First-principles data

Task: estimate the r²SCAN result for orthorhombic Pt5PdZr2 in Pbam.
Answer: quadrupole coupling size (Pd) 105 MHz and highest NQR line (Pd) 31.5 MHz

Q: What does HSE06+BSE give for trigonal S in P3_221?
A: The binding energy of the lowest direct exciton is 0.766 eV, the energy of the lowest bright exciton is 2.996 eV and the refractive index at 589 nm with excitons is 2.605.
Experimentally, S (amorphous) has a refractive index of 1.998 (at 589 nm, 298 K).

Q: What does r²SCAN give for monoclinic Pd2NiY8 in C2/m?
A: The log moment slope with log volume is 1.36 and the hydrostatic bulk modulus is 55.0 GPa.

Q: What does r2SCAN+rVV10 give for triclinic C6H12MnN8O4 in P-1?
A: The magnetic moment is 0.00 μB/atom.

Task: estimate the r²SCAN result for orthorhombic Ba2GeO4 in Pna2_1.
Answer: bulk modulus 66 GPa

Q: What does DD-r2SCANH with spin-orbit coupling give for Ba3SrSb2O9 in P-1?
A: The theoretical band gap is 6.59 eV.

Q: What does r2SCAN+rVV10 give for Gd4ReBr4 in P4/ncc?
A: The hole mass (in the ab plane) is 5.5 m_e and the hole mass (along c) is 0.64 m_e.

Task: estimate the r²SCAN result for YMg2Co9 in R-3m.
Answer: magnetic moment 1.19 μB/atom

Task: estimate the SCAN+rVV10 result for Ti2Rh in I4/mmm (-1% biaxial strain in the (100) plane).
Answer: volume 14.8 Å³/atom

Task: estimate the the study of adsorption in HSE06+D4 (starting from r2SCAN's structures) result for the (101) facet of monoclinic Cu3AsSe2S2 in C2.
Answer: adsorption energy of H by HSE06+D4 -0.95 eV, adsorption energy of S by HSE06+D4 0.05 eV and adsorption energy of H less that of S by HSE06+D4 -1.00 eV

Task: estimate the HSE06 result for amorphous Si18As12Te70 (remark: a learned potential made the glass).
Answer: theoretical gap without tail states 1.516 eV

Task: estimate the r²SCAN result for the (101) facet of tetragonal Nb3P in I-4 (terminated by 2 Nb over NbP and, on the other side, terminated by P over Nb).
Answer: mean surface energy 2.38 J/m² and mean tensile surface stress averaged over directions 2.1 N/m

Task: estimate the r2SCAN+rVV10 shifted to the HSE06 gap result for triclinic C6H18Cl2N2O2 in P-1.
Answer: refractive index at long wavelengths 1.61, electronic permittivity 2.59, refractive index at 589 nm 1.62, birefringence at long wavelengths 0.018, birefringence at 589 nm 0.018 and Abbe number 60

Q: What does r²SCAN give for AlN(10-10) covered by Ta2Se?
A: The interface energy is 2.86 J/m².

Q: What does HSE06 give for a disordered solid solution of MoTe1.767S0.233 in P6_3/mmc?
A: The theoretical band gap with spin-orbit coupling is 1.25 eV, the theoretical least direct gap is 1.46 eV and the theoretical gap bowing is 0.14 eV.

Task: estimate the PBE0 result for the Cu interstitial in baddeleyite-type HfO2.
Answer: transition level above valence band (+3/+2) 0.96 eV, transition level above valence band (+2/+1) 2.79 eV and transition level above valence band (+1/-1) 5.25 eV

Task: estimate the r²SCAN result for wurtzite LiCl.
Answer: electron effective mass 0.53 m_e

Q: What does r2SCAN+rVV10 with HSE06 band edges give for a Ca-on-La antisite defect in monoclinic AgLaCaTe3 in P2_1/m (at the defect's most favorable μ limit)?
A: The formation energy with Fermi level at valence band top (charge 0) is 0.96 eV and the formation energy with Fermi level at valence band top (charge -1) is 1.00 eV.

Q: What does r2SCAN+rVV10 give for P63/mmc Ru2B3(10-11) on Fm-3m Pd(100)?
A: The work of separation is 4.47 J/m², the shortest distance across is 1.99 Å and the contact potential is 0.15 eV.

Task: estimate the r²SCAN result for hexagonal BiPd in P6_3/mmc (remark: metallic, and in good metals electrons carry most of the heat).
Answer: electronic thermal conductivity by Wiedemann Franz at 300 K 66 W/(m K), bulk over shear modulus 3.85, longitudinal sound speed 3.41 km/s, transverse sound speed 1.50 km/s, mean sound speed 1.69 km/s, Debye temperature 178 K and minimum lattice thermal conductivity 0.45 W/(m K)
Measurements on BiPd (monoclinic alpha-BiPd, P21) find a Debye temperature of 163 K (single crystal, calorimetric, heat capacity fit).

Q: What does r²SCAN give for the (10-12) surface of NiAs-type MnSb in P63/mmc (ending in Sb over 2 Mn)?
A: The outer atoms move out from slab middle (Sb) is 0.06 Å.

Task: estimate the r2SCAN with spin–orbit coupling result for tetragonal Cs4S2H2Se in I4/mmm.
Answer: r2SCAN gap with the coupling 2.38 eV

Task: estimate the r2SCAN+U result for monoclinic Ti4YCa3O12 in Pm (remark: may be too low, without LO-TO splitting).
Answer: highest phonon frequency 697 cm-1

Task: estimate the band alignment in G0W0 (on r2SCAN's bands) result for the (101) facet of orthorhombic MgEr2Se4 in Pnma (against: water) (remark: about 1.5 eV less on a face of like energy).
Answer: margin for making hydrogen at pH 7 by G0W0 1.46 eV

Task: estimate the r²SCAN result for the (0001) surface of SrIr2O6 in P-31m (ending in half a plane of Sr over 3 O).
Answer: moment within spheres of topmost atoms (Ir) 0.66 μB

Task: estimate the r²SCAN result for tetragonal UNTe in P4/nmm.
Answer: states at Fermi level with spin-orbit coupling 0.68 per eV per atom

Task: estimate the r2SCAN+rVV10 with HSE06 band edges result for Se on the As site in rhombohedral Ca8SrAs6 in R-3 (at the defect's most favorable μ limit) (remark: further charges may be stable).
Answer: formation energy with Fermi level at valence band top (charge +1) -0.75 eV and formation energy with Fermi level at valence band top (charge 0) 1.24 eV

Q: What does HSE06 with spin–orbit coupling give for electron carriers in rhombohedral BiCaO3 in R3?
A: The highest power factor over relaxation time (300 K) is 10 ×10¹⁰ W/(m K² s), the highest power factor over relaxation time (600 K) is 27 ×10¹⁰ W/(m K² s) and the highest power factor over relaxation time (900 K) is 46 ×10¹⁰ W/(m K² s).

Q: What does r2SCAN+U give for rhombohedral Co6Bi4O19 in R3?
A: The formation energy is -0.99 eV/atom.

Task: estimate the r²SCAN result for hexagonal SnGa5In5 in P-6m2.
Answer: mean Bader charge (In) 0.19 e, mean Bader charge (Ga) -0.14 e and mean Bader charge (Sn) -0.23 e

Task: estimate the HSE06+D3 result for trigonal HgMgBaSb2 in P3m1 (remark: without spin-orbit coupling).
Answer: theoretical band gap 0.15 eV

Q: What does r2SCAN with spin–orbit coupling give for hole transport in rock-salt ZnO in Fm-3m?
A: The highest power factor over relaxation time (300 K) is 120 ×10¹⁰ W/(m K² s), the highest power factor over relaxation time (600 K) is 210 ×10¹⁰ W/(m K² s) and the highest power factor over relaxation time (900 K) is 260 ×10¹⁰ W/(m K² s).